{"formula": "infinite-layer LaNiO2", "case": "ε_biax = -1% in the (100) plane", "xc": "SevenNet-0 (machine-learned potential)", "lowest Γ-point phonon frequency excluding acoustic modes (imaginary reported as negative) [cm⁻¹]": -124.3}
{"formula": "Sr2GeSiN4", "sg": "I-4", "xc": "MACE-MPA-0+D3(BJ) (machine-learned potential)", "lowest Γ-point phonon frequency excluding acoustic modes (imaginary reported as negative) [cm⁻¹]": 129.5}
{"formula": "Nb2ReZn", "sg": "P4/mmm", "xc": "r²SCAN", "lowest Γ-point phonon frequency excluding acoustic modes (imaginary reported as negative) [cm⁻¹]": 137.7}
{"formula": "PbCdO2", "sg": "Pnma", "case": "at 8 GPa", "xc": "r²SCAN", "lowest Γ-point phonon frequency excluding acoustic modes (imaginary reported as negative) [cm⁻¹]": 35.58, "direction-averaged optical dielectric constant": 6.666, "zero-frequency electronic refractive index (directional average)": 2.582}
{"formula": "KScBi2O6", "sg": "R3", "xc": "PBEsol", "lowest Γ-point phonon frequency excluding acoustic modes (imaginary reported as negative) [cm⁻¹]": 111.8}
{"formula": "LuCoIrGe2", "sg": "I-4m2", "case": "ε_biax = +0.75% in the (001) plane", "xc": "PET-OMat-S (machine-learned potential)", "lowest Γ-point phonon frequency excluding acoustic modes (imaginary reported as negative) [cm⁻¹]": 83.17}
{"formula": "Hf3Co2In3", "sg": "P-62m", "xc": "MACE-MPA-0 (machine-learned potential)", "lowest Γ-point phonon frequency excluding acoustic modes (imaginary reported as negative) [cm⁻¹]": 62.74}
{"formula": "TiW3S6Se2", "sg": "R-3m", "xc": "PET-OMAD-S (machine-learned potential)", "lowest Γ-point phonon frequency excluding acoustic modes (imaginary reported as negative) [cm⁻¹]": -138.8}
{"formula": "KNiF2Cl2", "sg": "P4/mmm", "xc": "PET-OMat-S (machine-learned potential)", "lowest Γ-point phonon frequency excluding acoustic modes (imaginary reported as negative) [cm⁻¹]": 69.67}
{"formula": "Li2Sr2BrCl5", "sg": "P1", "case": "on the lattice of Li2Ca2BrCl5", "xc": "HSE06", "lowest Γ-point phonon frequency excluding acoustic modes (imaginary reported as negative) [cm⁻¹]": 65.30}
{"formula": "TiGaSi", "sg": "Cmcm", "case": "pressure: 6 GPa", "xc": "HSE06", "lowest Γ-point phonon frequency excluding acoustic modes (imaginary reported as negative) [cm⁻¹]": 119.1}
{"formula": "ThCr2Si2-type LaNi2As2", "case": "ε_biax = +1.5% in the (001) plane", "xc": "LDA", "lowest Γ-point phonon frequency excluding acoustic modes (imaginary reported as negative) [cm⁻¹]": -44.32}
{"formula": "WN2", "sg": "P-6m2", "case": "-1.2% biaxial strain in the (10-10) plane", "xc": "r²SCAN", "lowest Γ-point phonon frequency excluding acoustic modes (imaginary reported as negative) [cm⁻¹]": 576.0, "direction-averaged optical dielectric constant": 13.03, "zero-frequency electronic refractive index (directional average)": 3.610}
{"formula": "CaMg2Sb2", "sg": "P-3m1", "case": "+1% strain applied along the [11-20] axis", "lab value": "unstrained CaMg2Sb2 (P-3m1): thermal conductivity 4.55 W/(m K) (polycrystal, 295 K, laser flash)", "xc": "r²SCAN", "lowest Γ-point phonon frequency excluding acoustic modes (imaginary reported as negative) [cm⁻¹]": 79.27, "average κL at room temperature [W/(m K)]": 5.267, "300 K lattice thermal conductivity (LTC) transverse to the c axis [W/(m K)]": 5.478, "κL along the c axis at room temperature [W/(m K)]": 4.846, "average lattice thermal conductivity of the isotopically pure crystal at room temperature [W/(m K)]": 5.341}
{"formula": "AgF2", "sg": "P21/c", "case": "+1% (001) biaxial strain, out-of-plane dimension fixed", "xc": "HSE06", "lowest Γ-point phonon frequency excluding acoustic modes (imaginary reported as negative) [cm⁻¹]": -400.3}
{"formula": "NbV2CN2", "sg": "Amm2", "xc": "PBEsol", "lowest Γ-point phonon frequency excluding acoustic modes (imaginary reported as negative) [cm⁻¹]": 188.9, "EPC constant λ": 0.338, "electron mean free path at room temperature [nm]": 4.340}
{"formula": "Lu3NbO7", "sg": "Cmcm", "xc": "B3LYP", "lowest Γ-point phonon frequency excluding acoustic modes (imaginary reported as negative) [cm⁻¹]": -96.65}
{"formula": "KLaIn2I6", "sg": "R3", "xc": "r²SCAN", "lowest Γ-point phonon frequency excluding acoustic modes (imaginary reported as negative) [cm⁻¹]": 24.42, "direction-averaged optical dielectric constant": 4.015, "zero-frequency electronic refractive index (directional average)": 2.004}
{"formula": "RuPt", "sg": "P4/mmm", "case": "+2.25% shear strain between [100] and [001]", "xc": "vdW-DF-cx", "lowest Γ-point phonon frequency excluding acoustic modes (imaginary reported as negative) [cm⁻¹]": 156.9}
{"formula": "MgZrIrAl", "sg": "F-43m", "xc": "PET-MAD-S 1.6 (machine-learned potential)", "lowest Γ-point phonon frequency excluding acoustic modes (imaginary reported as negative) [cm⁻¹]": 128.4}
{"formula": "LaPtSbO6", "sg": "P312", "xc": "LDA", "lowest Γ-point phonon frequency excluding acoustic modes (imaginary reported as negative) [cm⁻¹]": 120.8, "direction-averaged optical dielectric constant": 4.951, "zero-frequency electronic refractive index (directional average)": 2.225, "optical anisotropy Δn (ne − no)": -0.224}
{"formula": "ZrRuFeGe", "sg": "F-43m", "xc": "PBEsol", "lowest Γ-point phonon frequency excluding acoustic modes (imaginary reported as negative) [cm⁻¹]": 189.1}
{"formula": "Hf2Au3Li", "sg": "P4mm", "xc": "MACE-MPA-0 (machine-learned potential)", "lowest Γ-point phonon frequency excluding acoustic modes (imaginary reported as negative) [cm⁻¹]": 54.08}
{"formula": "Na3TaS2Se2", "sg": "Fmm2", "xc": "r²SCAN", "lowest Γ-point phonon frequency excluding acoustic modes (imaginary reported as negative) [cm⁻¹]": 44.23, "direction-averaged optical dielectric constant": 4.657, "zero-frequency electronic refractive index (directional average)": 2.158}
{"formula": "PbGe4S2Se3", "sg": "R3m", "xc": "PET-OMAD-S (machine-learned potential)", "lowest Γ-point phonon frequency excluding acoustic modes (imaginary reported as negative) [cm⁻¹]": 30.21}
{"formula": "Ga2Al3Sb5", "sg": "I-4m2", "xc": "PET-MAD-S 1.6 (machine-learned potential)", "lowest Γ-point phonon frequency excluding acoustic modes (imaginary reported as negative) [cm⁻¹]": 44.70, "average κL at room temperature [W/(m K)]": 31.72, "300 K lattice thermal conductivity (LTC) transverse to the c axis [W/(m K)]": 35.55, "average lattice thermal conductivity of the isotopically pure crystal at room temperature [W/(m K)]": 32.23}
{"formula": "WAu5", "sg": "R32", "xc": "PBEsol", "lowest Γ-point phonon frequency excluding acoustic modes (imaginary reported as negative) [cm⁻¹]": 40.17, "phonon-limited in-plane resistivity ρab at room temperature [μΩ cm]": 106.1, "c-axis electron-phonon resistivity at room temperature [μΩ cm]": 54.58, "EPC constant λ": 0.551, "electron mean free path at room temperature [nm]": 2.558}
{"formula": "ScAu2Sn", "sg": "I4/mmm", "xc": "rev-vdW-DF2", "lowest Γ-point phonon frequency excluding acoustic modes (imaginary reported as negative) [cm⁻¹]": 77.56}
{"formula": "InAl3PSb3", "sg": "R3m", "case": "-3% strain applied along the [11-20] axis", "xc": "r²SCAN", "lowest Γ-point phonon frequency excluding acoustic modes (imaginary reported as negative) [cm⁻¹]": 41.04}
{"formula": "Ti2Co3Zn", "sg": "R-3m", "xc": "PBEsol", "lowest Γ-point phonon frequency excluding acoustic modes (imaginary reported as negative) [cm⁻¹]": -77.43}
{"formula": "VTaGe4", "sg": "C2/m", "case": "pressure: 5 GPa", "xc": "HSE06", "lowest Γ-point phonon frequency excluding acoustic modes (imaginary reported as negative) [cm⁻¹]": 141.8}
{"formula": "ZnZr2N", "sg": "R-3m", "xc": "PET-OMat-S (machine-learned potential)", "lowest Γ-point phonon frequency excluding acoustic modes (imaginary reported as negative) [cm⁻¹]": 118.3}